Simulation summary

According to r2SCAN meta-GGA, Sc2HfZr4Ti in P4/mmm has a principal component of the electric field gradient at the hafnium site of -3.28 ×10²¹ V/m², a η of the EFG at Hf of 0.22, a magnitude of e²qQ/h at the Hf site of 267 MHz, a highest NQR transition frequency for Hf of 57.0 MHz, a principal component of the electric field gradient at the zirconium site of 1.12 ×10²¹ V/m² and a η of the EFG at Zr of 1.
According to r2SCAN meta-GGA, La2MnIrN4 in Cmmm has a calculated electronic band gap of 0.00 eV.
According to HSE06 hybrid DFT, DyAgSe2 in P2_12_12_1 has a clamped-ion dielectric permittivity ε(∞) of 7.27, an optical index n of 2.70, a birefringence Δn of 0.118, a reflectance in the transparent region below the gap of 0.210 and an electronic dipole polarizability of 16.0 Å³ per formula unit.
At the r2SCAN+rVV10 level, germanium(IV) sulfate in C2/c (T/K = 300) shows a wavenumber below which vibrational modes carry 50% of the heat current of 58 cm^-1 and a wavenumber below which vibrational modes carry 90% of the heat current of 190 cm^-1.
At the HSE06 hybrid DFT level, the (110) surface of Mg2YNi in Cmcm (11.1 Å film) shows a calculated electronic band gap of 0.00 eV.
At the PBEsol+DMFT level, ZrTi3Fe4H4 in Fmm2 shows a largest persistent d-electron local moment in the paramagnet of 0.387 μ_B, a maximum equal-time d-shell moment of 1.739 μ_B and a quasi-particle mass in units of the bare band mass of 1.495.
According to r2SCAN+rVV10, AgCd2GaSe2S2(010) in Cm (outermost layer AgCd2GaSe2S2, subsurface AgCd2GaSe2S2, from the bulk band edges) has a surface EA of 5.17 eV.
According to r2SCAN meta-GGA, NiSi2P3 in Imm2 has an electron-phonon resistivity at 300 K of 34.0 μΩ-cm.
At the r2SCAN+rVV10 level, CuC10O2N2H8S2 in P-1 shows a B_0 of 14 GPa.
According to r2SCAN meta-GGA, SrAg4Ga2 in P4_2/mnm has a principal component of the electric field gradient at the gallium site of 3.47 ×10²¹ V/m², a η of the EFG at Ga of 0.83, a magnitude of e²qQ/h at the Ga site of 14.3 MHz and a highest NQR transition frequency for Ga of 7.96 MHz.
According to r2SCAN+rVV10 and r2SCAN, Ag2CdGeTe2Se2 in C2 has an electron–LO-phonon coupling constant α_e of 0.160, a binding energy of the electron polaron of 2.9 meV, a m*_pol (electron) of 0.073 m_e and a mean energy of the longitudinal polar phonons of 18 meV.
Experimentally, Mg3(PO4)2 (P21/c) has a = 10.215, b = 4.739, c = 5.907 Å (chopinite (Mg-sarcopside), Mg3(PO4)2-II, 298 K, P21/a setting, powder XRD, on the paper's own axes). According to optB86b-vdW, farringtonite (magnesium phosphate) has a length of lattice vector a of 5.110 angstrom, a cell length b of 8.253 angstrom, a c of 8.877 angstrom and a unit cell parameter beta of 121.19 deg.
At the r2SCAN+rVV10 level, TeSe in Fm-3m shows a mean atomic volume of 26.7 Å^3/atom.
At the r2SCAN meta-GGA level, FeRh2Al8 in Immm shows a density of states at the Fermi level of 0.17 per eV per atom.
According to r2SCAN meta-GGA, Rb2ZrI3Br3 in R-3m (superlattice with 2/2 periodicity) (remark: doubtful) has a harmonic mean of the directional hole effective masses of 0.866 m_e.
At the r2SCAN meta-GGA level, AgScF4 in P21/c shows an effective mass of holes at 12° to the ab-plane normal of 3.6 m_e, a hole mass along the b-axis of 3.8 m_e and an effective mass of holes at 12° to the a-axis of 7.0 m_e.